DFT results

orthorhombic Ni2NbTaSi2 in Pmn21, orthorhombic was studied in DFT (PBE), where its calculated band gap equals 0.0 eV.
The (1 1 0) face of orthorhombic SnZrS4 in Imma, orthorhombic (7.6 Å thick film) was studied in HSE06@PBE, where its calculated band gap equals 1.9 eV.
Within HSE06+D3, monoclinic Cs5O2F5 in C2/m, monoclinic is found to have a calculated band gap of 3.7 eV.
rhombohedral CoNaCs2F6 in R-3m, rhombohedral (biaxial ε∥ = +0.5%, (0001) plane) was studied in DFT (PBE), where its calculated band gap equals 0.0 eV.
tetragonal CdPbTeO6 in P42nm, tetragonal was studied in r2SCAN+rVV10, where its calculated band gap equals 0.1 eV.
hexagonal NbKO2 in P63/mmc, hexagonal was studied in HSE06 hybrid DFT, where its calculated band gap equals 1.9 eV.
Within r2SCAN meta-GGA, Zr6OsPb2 in Cmcm is found to have a calculated band gap of 0.0 eV.
Within HSE06@PBE, chernovite-(Y) (yttrium arsenate) is found to have a calculated band gap of 5.8 eV.
As measured, Bi4Ti3O12 (phase not stated) has a band gap of 3.1 eV. Within HSE06 hybrid DFT, Bi4Ti3O12 in I4/mmm is found to have a calculated band gap of 2.8 eV.
Experimentally, unstrained NaCl (Fm-3m) has a band gap of 8.6 eV (298 K). Within DFT (PBEsol), rock-salt NaCl in Fm-3m (+0.8% uniaxial strain along [110]) is found to have a calculated band gap of 5.0 eV.
Within HSE06 hybrid DFT, tetragonal VLiK2O4 in I-4, tetragonal is found to have a calculated band gap of 5.6 eV.
Experimentally, unstrained AgBiS2 (alloy, Fm-3m) has a band gap of 0.79 eV (photothermal deflection spectroscopy). Within HSE06@PBE, rhombohedral silver bismuth sulfide in R-3m, rhombohedral (keeping the KBiS2 lattice) is found to have a calculated band gap of 1.6 eV.
Cs4UO5 in I4/m was studied in HSE06 hybrid DFT, where its calculated band gap equals 3.4 eV.
Na2S in R3m (start: r²SCAN) was studied in GW (G₀W₀@r2SCAN), where its calculated band gap equals 4.4 eV.
tetragonal AlBAs2 in P-4m2, tetragonal (+1% uniaxial strain parallel to [100]) was studied in HSE06@PBE, where its calculated band gap equals 1.3 eV.
BaAuGe in P-6m2 was studied in r2SCAN meta-GGA, where its calculated band gap equals 0.0 eV.